r²SCAN+rVV10 gives RbGeI₂Br (#8) a ΔEf of -0.96 eV/atom.

r²SCAN+rVV10 gives La4CoIn (F-43m) (remark: the magnetic order is undecided) a magnetic moment per atom of 0.00 Bohr magnetons per atom.

PBEsol predicts that Y2ScAg (P4mm) has a cell volume per atom of 25.3 Å³/atom.

r2SCAN gives Al₅Zn₁₂Ca₂ (#166) a G-modulus of 45.8 GPa, a modulus of elasticity in tension of 115 GPa, a Poisson coefficient of 0.25, a density of 5.34 g/cm^3, a bulk modulus under hydrostatic loading of 77.4 GPa and a universal anisotropy of 0.05.

HSE06 + spin-orbit coupling predicts that holes in the valence band of SnRhNb half-Heusler has a Seebeck coefficient S at T = 900 K and doping concentration 1e+18 cm⁻³ of 810 uV/K, a Seebeck coefficient S at T = 900 K and doping concentration 1e+19 cm⁻³ of 634 uV/K, a Seebeck coefficient S at T = 900 K and doping concentration 1e+20 cm⁻³ of 438 uV/K and a Seebeck coefficient S at T = 900 K and doping concentration 1e+21 cm⁻³ of 254 uV/K.

r2SCAN predicts that a (001)-oriented Rh₆Mg₅Y surface (#65) (terminated by half a plane of YMg₂ over 3 Rh) has a mean in-plane tensile surface stress of 1.8 N/m.

a dielectric-dependent hybrid + spin-orbit coupling gives KTaO3/Ba0.5Sr0.5Sn0.5Ti0.5O3 on KTaO3(001) (remark: this method failed a lab check: barrier for electrons) a conduction band offset (second layer relative to the first layer) of 1.375 eV.

r2SCAN gives AlPd₄Sc₃ (#139) a cell volume per atom of 16.9 Å³/atom.

a Pourbaix diagram (r²SCAN, with tabulated energies of ions and oxides) predicts that Ta₃YN₆ (#11) (pH: 7) has a Pourbaix decomposition energy at pH 7 and 0 V of 1.15 eV/atom, a fraction of atoms, not counting oxygen and hydrogen, that pass into solution or the gas phase at pH 7 and a potential of 0 V of 60 % and a Pilling–Bedworth ratio for the O-containing solids formed at pH 7 and 0 V of 1.4.

r²SCAN+rVV10 predicts that R-3 ZnPdF6(01-12) on R3m InGaZnO4(11-20) has a work per unit area to separate the interface into two free surfaces of 0.75 J/m2, a shortest interfacial contact distance of 1.84 angstrom and a dipole-induced potential shift at the interface of 1.42 eV.

r2SCAN gives Ir₂LaSb₂ (#129) a cell volume per atom of 21.9 Å³/atom.

r2SCAN predicts that the (110) surface of Mo3Al2C (P4132) (ending in 2 Mo over 2 Al) has a vacuum work function of 4.35 eV.

r2SCAN gives Mn16SiC4 (C2/m) a (ρλ)_max (worst transport axis) of 82.2 ×10⁻¹⁶ Ω m².

r²SCAN+rVV10 gives BaIn (Cmcm) a ΔEf of -0.56 eV/atom.

r²SCAN+rVV10 gives C9H12O3S (P21) an energy spacing of the two uppermost valence bands of 0.00 eV.

r2SCAN gives NiIrSi2 (Pmc21) an elastic stiffness C44 of 136 GPa, an elastic stiffness C55 of 122 GPa and an elastic stiffness C66 of 123 GPa.

r2SCAN predicts that InCuF₅ (#15) has an electron effective mass m* along a direction tilted 18° from the reciprocal axis a* of 7.2 m_0, an electron mass parallel to the b-axis of 12 m_0 and a conduction-band effective mass at 18° from the c axis of 28 m_0.

an independent-particle absorption spectrum (r²SCAN, shifted to HSE06's gap) gives ordered Ga₀.₂Al₀.₈Sb (#44) a calculated absorption onset relative to the band gap of 0.28 eV, a birefringence value (Δn) at λ = 589 nm of 0.045 and an index of refraction n for 589 nm light of 3.92.

r2SCAN gives Cd₃S₂Se (#36) a lowest zone-center optical phonon frequency (negative if imaginary) of 38.97 cm⁻¹.

vdW-DF2 predicts that vanadium aluminium carbide MAX phase (#194) (-1.6% equibiaxial strain in (112̄0)) has a cell volume per atom of 12.2 Å³/atom.

r2SCAN predicts that Zr₂SiAs₃ (#115) has an absorption cross section per unit volume of a small sphere in water from 400 to 700 nm of 9.8 μm²/μm³ and an absorption cross section per unit volume of a small sphere in water from 700 to 1350 nm of 5.2 μm²/μm³.

HSE06 gives F on O's site next to a vacancy of O in bixbyite In2O3 (Ia-3) a pairing energy for Fermi level at the host's own trapped hole's level (energy cost of separating the pair) of -0.66 eV, a pairing energy for EF at midgap (energy cost of separating the pair) of -0.66 eV, a pairing energy for EF at the CBM (energy cost of separating the pair) of 0.04 eV and a pairing energy for neutral defects (energy cost of separating the pair) of 0.04 eV.

r²SCAN+rVV10 predicts that C₁₄H₁₄CuN₄O₆ (#2) has an effective valence band density of states (300 K) of 4.3e+20 cm⁻³, a splitting between the top valence band and the next same-spin band of 0.43 eV and an energy distance to the opposite-spin VBM of 0.41 eV.

r2SCAN gives monoclinic indium orthoniobate an αV/3 at room temperature of 4.4 ×10⁻⁶ K⁻¹, a mean coefficient of linear thermal expansion from 300 to 1000 K of 5.6 ×10⁻⁶ K⁻¹, a coefficient of thermal expansion at room temperature in the full quasiharmonic approximation of 4.4 ×10⁻⁶ K⁻¹, an average Gruneisen parameter at room temperature of 0.90, a thermal pressure coefficient at room temperature of 2.3 MPa/K and a zero-point lattice expansion ΔV/V of 0.58 % of volume.

r²SCAN+rVV10 predicts that K2MnHf3S8 (R3m) has a mh* (ab plane) of 1.4 m_0.

r2SCAN predicts that Ho₂O₂CN₂ (#164) has a C–N nearest-neighbor distance of 1.23 angstrom and a Ho–O nearest-neighbor distance of 2.21 angstrom.

r2SCAN gives Ga₄Ir₃NiLa₂ (#115) a bare Drude plasma energy of 3.94 eV, a minimum unscreened ħω_p over polarizations of 2.88 eV, a lowest plasmon energy of 13.98 eV, a solar absorptance αs (opaque) of 40 %, a visible light transmittance of a 10 nm film of 22 % and a width of the hyperbolic region of 0.00 eV.

r²SCAN+SOC predicts that Ag₃Sr₇ (#186) has a density of states within about 0.4 eV of the Fermi energy of 0.834 states/eV per atom.

HSE06 predicts that a (101̄0)-oriented Mo₂FeKO₈ surface (#164) (4.9 Å slab) has a magnetic moment per atom of 0.42 Bohr magnetons per atom.

r²SCAN with HSE06 band edges predicts that the V_Ge defect in LiGeSe₂ (#2) (Wyckoff position 2i (0.07, 0.62, 0.95)) (remark: further charges may be stable) has a ZPL energy for electron capture by the -1 charge state of 1.16 eV, a relaxation energy for electron capture in charge state -1 of 1.23 eV, a ⟨ħω⟩ (e⁻ capture, initial q = -1) of 17 meV, a S (Huang–Rhys, lower bound) for e⁻ capture at q = -1 of 73.2 and a classical barrier for electron capture by multiphonon emission at a center of charge -1 of 0.00 eV.

r2SCAN gives a (110)-oriented ordered Hg₀.₅Cd₁.₅Ta₂O₇ surface (#12) (remark: may be polar) a specific surface energy of 1.19 J/m2.

r²SCAN+D3(BJ)-ATM predicts that Ca3Ta2O8 (C2/m) has a cell volume per atom of 14.4 Å³/atom.